With r²SCAN, we obtain for ZnPdEr (P6̄2m) a volume of 19 Å³/atom.
Calculations on Nb₃TiN₄ (Pm3̄m) with r²SCAN yield an interband ε2 (3 eV) of 2.0 and an interband ε2 (5 eV) of 5.4.
With r2SCAN+U, we obtain for IrNiO₄ (P2/c) a mean Bader basin volume (Ni) of 8.3 Å³, a mean Bader basin volume (Ir) of 10.8 Å³ and a mean Bader basin volume (O) of 10.7 Å³.
Calculations on Zn₂AgF₅ (Cmcm) with a hybrid's calculation of manganese's light (HSE06 ΔSCF on r2SCAN+U's structure, scaled to measurement) yield an energy of Mn²⁺'s emission of 2.18 eV.
With r2SCAN with HSE06 band edges, we obtain for an O vacancy defect in Bi₂La₄O₉ (P1) (on the 1a site, fractional coordinates 0.17, 0.6, 0.58) a zero phonon line (hole capture at charge +1) of 2.55 eV, a relaxation energy (hole capture at charge +1) of 0.69 eV, a mean phonon energy (hole capture at charge +1) of 50 meV, a lower bound on the Huang Rhys factor (hole capture at charge +1) of 13.9, a classical barrier to nonradiative capture (hole capture at charge +1) of 1.24 eV and an emission peak if radiative (hole capture at charge +1) of 1.85 eV.
With HSE, we obtain for Zr3RhN (Cmcm) (remark: doubtful: it includes the strain energy of another functional's geometry) a formation energy of -1.2 eV/atom.
Calculations on In₃Ti₂Hf₃ (Immm) with LDA (remark: doubtful: it includes the strain energy of another functional's geometry) yield a formation energy of -0.2 eV/atom.
Calculations on negative charge carriers (e⁻) in hexagonal BaH₂ with r2SCAN with spin–orbit coupling yield a Seebeck coefficient at 600 K (doping 1e+18 per cm³) of -601 μV/K, a Seebeck coefficient at 600 K (doping 1e+19 per cm³) of -404 μV/K, a Seebeck coefficient at 600 K (doping 1e+20 per cm³) of -214 μV/K and a Seebeck coefficient at 600 K (doping 1e+21 per cm³) of -71 μV/K.